{"formula": "SrZr(BO3)2", "sg": "R-3", "xc": "HSE06 hybrid DFT", "calculated band gap [eV]": 6.49}
{"formula": "Na3U2TaN6", "sg": "C2/m", "xc": "r2SCAN shifted to the HSE06 gap", "refractive index at long wavelengths": 2.51, "electronic permittivity": 6.28, "refractive index at 589 nm": 2.66, "birefringence at long wavelengths": 0.542, "birefringence at 589 nm": 0.645, "onset of direct absorption at 1 per μm [eV]": 2.67}
{"formula": "Ca2AlSi2", "sg": "P4/mbm", "xc": "r2SCAN meta-GGA", "mean interband ε2 from 800 to 2500 nm": 19}
{"formula": "V4Ru5Ge", "sg": "P4/mmm", "xc": "r2SCAN meta-GGA", "electrons per atom (filled shells, V 3d)": 3.8, "band centre from the Fermi level (filled shells, V 3d) [eV]": -2.71, "electrons per atom (filled shells, Ru 4d)": 7.4, "band centre from the Fermi level (filled shells, Ru 4d) [eV]": -3.49, "electrons per atom (filled shells, Ge 4s)": 1.3, "band centre from the Fermi level (filled shells, Ge 4s) [eV]": -10.47}
{"formula": "VCoAs", "sg": "Pnma", "case": "evaluated at temperature T = 300 K", "xc": "r2SCAN meta-GGA", "frequency below which heat is carried (50%) [cm-1]": 100, "frequency below which heat is carried (90%) [cm-1]": 210}
{"formula": "AgBi2InSe5", "sg": "Cmc21", "xc": "r2SCAN+rVV10", "energy above hull [meV/atom]": 56, "cohesive energy [eV/atom]": 3.12, "density [g/cm³]": 7.03, "formation energy with spin-orbit coupling [eV/atom]": -0.358}
{"formula": "type-II clathrate Na3Si17", "xc": "vdW-DF3-opt2", "lattice constant a [Å]": 14.745, "measured": "a = 14.717 Å (single crystal, X-ray diffraction from)"}
{"formula": "BaRuN3", "sg": "Cmcm", "xc": "r2SCAN meta-GGA", "absorption of a small sphere in water (400 to 700 nm) [μm²/μm³]": 24, "absorption of a small sphere in water (700 to 1350 nm) [μm²/μm³]": 4.7}
{"formula": "LaPt4In6", "sg": "I-42m", "xc": "r2SCAN meta-GGA", "states at the Fermi level per eV per atom of its element (La 5d)": 0.25, "states at the Fermi level per eV per atom of its element (La 4f)": 0.021, "states at the Fermi level per eV per atom of its element (Pt 5d)": 0.13, "states at the Fermi level per eV per atom of its element (In 5s)": 0.016, "states at the Fermi level per eV per atom of its element (In 5p)": 0.16}
{"formula": "FeAl3", "sg": "P4_2/mnm", "xc": "DFT-LDA", "remark": "doubtful: the gap is so narrow that the bands may be crossed or inverted", "calculated band gap [eV]": 0.10}
{"formula": "CoNi7Si8", "sg": "P-1", "xc": "r2SCAN meta-GGA", "spin polarisation of the current, negative for the minority spin [%]": 0.00, "lowest plasma frequency of any direction [eV]": 3.55, "highest plasma frequency of any direction [eV]": 4.30, "resistivity times mean free path [10⁻¹⁶ Ω m²]": 18.6, "resistivity times mean free path, along the best axis [10⁻¹⁶ Ω m²]": 16.6, "resistivity times mean free path, along the worst axis [10⁻¹⁶ Ω m²]": 20.2}
{"formula": "YMgB", "sg": "Cmcm", "xc": "r2SCAN meta-GGA", "colour CIELAB (L*)": 82, "colour CIELAB (a*)": 0.00, "colour CIELAB (b*)": 2, "colour CIELAB (C*)": 2}